Simulation summary

Crystal; Symmetry; System; experiment; Theory; Remark; Result
tetragonal Eu2Lu4Zn3Al3; I4/mmm; -; -; DFT (PBE); -; "largest atomic moment 6.79 μB; magnetisation 0.00 T; size of the spin polarisation at Fermi level 0.0 %; lead of parallel spins over the best other order -8 meV per magnetic atom"
YTc2; P63/mmc; -; -; r2SCAN meta-GGA; -; magnetic moment 0.00 μB/atom
cubic europium hexaboride; Pm-3m; -; volume 10.51 Å³/atom (diffraction); r2SCAN meta-GGA; -; volume 10.2 Å³/atom
cristobalite-type BPO4; I-4; at 4 GPa; -; HSE06@PBE; -; computed smallest direct gap 10.12 eV
TbCrO4; Cmc21; -; TbCrO4 (I41/a): ordered moment 8.97 μB (for Tb, 2 K, neutron powder diffraction); r2SCAN+U; 4f moments left out; "largest atomic moment 0.90 μB; magnetisation 0.17 T; lead of parallel spins over the best other order 3 meV per magnetic atom"
Zn-doped GaAs (10^20.55 cm⁻³) grown at 900 °C with an anion share of 0.7; -; -; -; our DFT code (r2SCAN); in holes, at the solubility limit; log10 of the doping limit per cm³ 20.75
aluminum-doped 4H-SiC with a doping concentration of 10^17 cm⁻³, annealed at 1200 °C after growth at 1400 °C, an anion share of 1 and a hydrogen pressure of 10^−1 bar; -; -; -; VASP (PBEsol with hybrid band edges); "hydrogen from H2 or its compound with the anion, whichever gives it the lower chemical potential; an upper limit"; log10 of the compensating charge per cm³ 12
orthorhombic YbMnB4; Cmmm; -; -; r2SCAN meta-GGA; -; "largest atomic moment 2.04 μB; magnetisation 0.00 T; size of the spin polarisation at Fermi level 0.0 %; lead of parallel spins over the best other order -72 meV per magnetic atom"
Pb2SnSe3; I4/mmm; -; -; DFT-LDA; -; volume 27.6 Å³/atom
K4H3(OH); Fmm2; -; -; HSE06 hybrid DFT; -; computed least direct gap 4.75 eV
tetragonal silver mercuric iodide; I-4; -; volume 36.01 Å³/atom (diffraction); r2SCAN+rVV10; -; volume 36.3 Å³/atom
defect chalcopyrite mercury gallium telluride; -; -; -; DFT (PBEsol); -; volume 31.3 Å³/atom